Calculations on SiP₄H₈ [P2₁/c, no. 14] with r2SCAN+rVV10 yield an atomic volume of 15 Å3/atom.
With rVV10, we obtain for AlPSiS [P3m1, no. 156] an atomic volume of 22 Å3/atom.
Calculations on SnZn₈Au₆ [R3̄, no. 148] with r²SCAN yield an atomic volume of 18 Å3/atom.
Experimentally, unstrained MoB (I41/amd) has a volume of 10.23 Å³/atom (diffraction). Calculations on beta-MoB [Cmcm] (+1.2% biaxial strain in the (100) plane) with HSEsol yield an atomic volume of 10 Å3/atom.
Calculations on Ba2MnO4 [I4/mmm] with r²SCAN yield an atomic volume of 15 Å3/atom.
Calculations on Ca2CoPt3 [C2/m] with HSE yield an atomic volume of 18 Å3/atom.
With optB86b-vdW, we obtain for PtZn2Al [P63/mmc] an atomic volume of 16 Å3/atom.
Calculations on Ba6AuO2 [C2/c] with r2SCAN+rVV10 yield an atomic volume of 44 Å3/atom.
With LDA, we obtain for VW₃ [Fm3̄m, no. 225] an atomic volume of 15 Å3/atom.
With GGA-PBEsol, we obtain for ordered NaBa₀.₅Sr₀.₅BO₃ [Cm, no. 8] (biaxially strained by +1% in the (100) plane) an atomic volume of 13 Å3/atom.
In the lab, C18H4Cl4N4S4 (P-1) shows a volume of 13.47 Å³/atom (93 K, diffraction). With r2SCAN+D3(BJ), we obtain for C₁₈H₄Cl₄N₄S₄ [P1̄, no. 2] an atomic volume of 14 Å3/atom.
With r2SCAN+rVV10, we obtain for La8Si3Sb3 [C2] an atomic volume of 31 Å3/atom.
With r²SCAN, we obtain for Pt₂RhMgB [P4/mmm, no. 123] an atomic volume of 14 Å3/atom.
In experiments on SnIrZr (P-62m), the volume is 18.88 Å³/atom (diffraction). With vdW-DF3-opt2, we obtain for SnIrZr [P6̄2c, no. 190] an atomic volume of 19 Å3/atom.
Calculations on Co3ZnN [Pm-3m] with r²SCAN yield an atomic volume of 10 Å3/atom.
With r²SCAN, we obtain for Zr₃₀KGe₆Si₂N₁₀Te₄ [P2/m, no. 10] an atomic volume of 19 Å3/atom.
Calculations on GaSbSe₂Te [P3m1, no. 156] with r2SCAN+D3(BJ) yield an atomic volume of 26 Å3/atom.
Calculations on Nb₃Si₂ [P4/mbm, no. 127] (biaxially strained by +0.8% in the (100) plane) with GGA-PBEsol yield an atomic volume of 16 Å3/atom.
Calculations on zinc-blende MgSe [F4̄3m, no. 216] with PBEsol+D3(BJ) yield an atomic volume of 26 Å3/atom.
With r²SCAN, we obtain for GaCr₃Nb₂ [R3̄m, no. 166] an atomic volume of 14 Å3/atom.
With r²SCAN, we obtain for HfAg₃NaS₄ [P4̄3m, no. 215] an atomic volume of 25 Å3/atom.
Calculations on GaAc₅Te₈ [I4̄, no. 82] with r2SCAN+rVV10 yield an atomic volume of 35 Å3/atom.
With r²SCAN, we obtain for Hf2Ta2C3 [C2/m] an atomic volume of 13 Å3/atom.
With PET-OMat-S (machine-learned potential), we obtain for TaNb3AsP3 [Cm] (at 15 GPa) an atomic volume of 15 Å3/atom.
Calculations on Rb2Cu3NiF12 [R-3m] with r2SCAN+U yield an atomic volume of 14 Å3/atom.
With GGA-PBEsol, we obtain for YSc₂ [P6/mmm, no. 191] an atomic volume of 26 Å3/atom.
Calculations on Zn₂IrCa [Cmcm, no. 63] with r²SCAN yield an atomic volume of 19 Å3/atom.
Calculations on InTiSrSi₂ [P4₂/mmc, no. 131] with r²SCAN yield an atomic volume of 21 Å3/atom.
Calculations on Ga2BP3 [Cmc21] (-0.75% uniaxial strain along [010]) with MS0 yield an atomic volume of 17 Å3/atom.
Calculations on AgIn3As2Se2 [P-4m2] with GGA-PBEsol yield an atomic volume of 28 Å3/atom.
With SevenNet-0 (machine-learned potential), we obtain for ordered Ge₀.₅Si₅.₅C [R3m, no. 160] (-0.8% uniaxial strain parallel to [0001]) an atomic volume of 17 Å3/atom.
With N12, we obtain for Ni₂VSi₂ [I4/mmm, no. 139] an atomic volume of 12 Å3/atom.